Computed values

Q: What does r²SCAN give for GaTi₂C (space group R3m)?
A: The lowest zone-center optical phonon frequency (negative if imaginary) is 116.2 cm-1.

Task: estimate the optB88-vdW result for 2H-WSe2 (space group P63/mmc).
Answer: cell volume per atom 21.3 A^3/atom
As measured, WSe2 (P63/mmc) has a volume of 20.15 Å³/atom (diffraction).

Q: What does r2SCAN+rVV10 give for C₈F₈ (space group I4₁/a)?
A: The CBM effective mass is 27.00 m_e.

Q: What does r²SCAN give for ordered Ba₀.₇₅Sr₀.₂₅Mg₂ (space group P3m1)?
A: The dNN(Mg–Mg) is 3.20 Å, the shortest Ba–Mg distance is 3.77 Å and the shortest Sr–Mg distance is 3.77 Å.